Computed values

Calculations on CsSrH₃ (Pm-3m) with r²SCAN yield a theoretical smallest direct band-gap energy E_g,dir of 3.26 eV.
Calculations on Ba₂BiInSe₅ (Cmc2₁) with HSE06 with spin-orbit coupling yield a HSE06 band gap including spin-orbit coupling of 1.66 eV, a VB-edge spin splitting Δ_v from HSE06 of 27 meV, a HSE06 spin splitting at the conduction band minimum of 4 meV, a HSE06 conduction-band-edge Rashba constant of 0.32 eV Å, a fraction of the CBM spin texture along a single axis (HSE06) of 69 % and an overall uniaxial spin fraction at the conduction band minimum in HSE06 of 69 %. As measured, Ba2BiInSe5 (Cmc21) has an optical gap of 1.4 eV (powder, 298 K, diffuse reflectance).
With r²SCAN, we obtain for SrY₂Si₆ (I4₁/amd) a crystallographic density D_x of 3.92 g/cm^3, a decomposition energy (negative if stable) of 67 meV atom⁻¹, an atomization energy per atom of 4.73 eV per atom and a DOS at E_F of 0.36 per eV per atom.
With GGA-PBE, we obtain for perovskite KMgF₃ (remark: doubtful) a directionally averaged hole effective mass (harmonic mean) of 2.622 m_e.
With r²SCAN, we obtain for Fe₅Si₂P (Cmcm) an average volume per atom of 11 A^3/atom.
Calculations on BiPdS (P213) with r²SCAN yield a crystallographic density D_x of 9.03 g/cm^3, a decomposition energy (negative if stable) of -5 meV atom⁻¹, an atomization energy per atom of 3.51 eV per atom and a DOS at E_F of 0.34 per eV per atom.
With GGA-PBEsol, we obtain for rock-salt BaS (Fm-3m) an average volume per atom of 32 A^3/atom. In experiments on it, the volume is 32.58 Å³/atom (diffraction).
With LDA, we obtain for fcc Ir (Fm-3m) (biaxially strained by +1.5% in the (001) plane) a mean density of states in a window of roughly ±0.2 eV centred on E_F of 0.922 states/eV per atom, a Fermi velocity averaged over the Fermi surface of 7.824 10⁵ m/s, a direction-averaged ω_p of 10.65 eV, a Drude plasma frequency for light polarized in the basal plane of 10.71 eV, a Drude ħω_p (c-axis component) of 10.55 eV and a ρ × λ (directional average) of 3.673 10⁻¹⁶ Ω m². Experimentally, Ir (Fm-3m) has a product of resistivity and mean free path of 3.8 10⁻¹⁶ Ω m² (film, 295 K, by Fuchs' model, Fuchs-Sondheimer fit of resistivity against thickness).
Calculations on TiWC (R3m) with GGA-PBEsol yield a minimum optical phonon frequency ω_min at the Γ point (imaginary modes negative) of 197.5 cm-1.
Calculations on BiN (P63/mmc) with r²SCAN yield a magnetic moment per atom of 0.0 μB/atom.
With r2SCAN+rVV10, we obtain for Sr₃As₁₀P₄ (P2₁/c) a ΔH_f of -0.5 eV per atom.
Calculations on fluorite-type LaH2 (Fm-3m) (+3% biaxial strain in the (001) plane, other dimensions held) with SevenNet-0 (machine-learned potential) yield a minimum optical phonon frequency ω_min at the Γ point (imaginary modes negative) of 490.0 cm-1.